Simulation summary

Task: estimate the revTPSS result for Ni<sub>2</sub>Sc (Fd-3m).
Answer: ΔE<sub>f</sub> -0.50 eV atom⁻¹
Experimentally, it has a formation enthalpy of -129 kJ/mol (by direct synthesis calorimetry).

Task: estimate the HSE06 result for silver zinc phosphate (I-4).
Answer: ΔE<sub>f</sub> -1.75 eV atom⁻¹

Q: What does r²SCAN+rVV10 give for K<sub>3</sub>Gd(C<sub>2</sub>O<sub>4</sub>)<sub>3</sub>·3H<sub>2</sub>O (P-1)?
A: The ΔE<sub>f</sub> is -1.62 eV atom⁻¹.

Task: estimate the SCAN+rVV10 result for TiSi3C4 (R3m).
Answer: ΔE<sub>f</sub> -0.26 eV atom⁻¹

Q: What does r2SCAN give for FeNbP (Pnma) (remark: doubtful: it includes the strain energy of another functional's geometry)?
A: The ΔE<sub>f</sub> is -0.77 eV atom⁻¹.

Task: estimate the r2SCAN result for Cr3RuIr4 (Pmma).
Answer: ΔE<sub>f</sub> -0.23 eV atom⁻¹

Q: What does MACE-MPA-0 (machine-learned potential) give for Al<sub>8</sub>Rh<sub>2</sub>Fe (Immm) (remark: not the ground state)?
A: The ΔE<sub>f</sub> is -0.53 eV atom⁻¹.

Q: What does r2SCAN give for CoNb<sub>4</sub>Si (P4/mcc)?
A: The ΔE<sub>f</sub> is -0.35 eV atom⁻¹.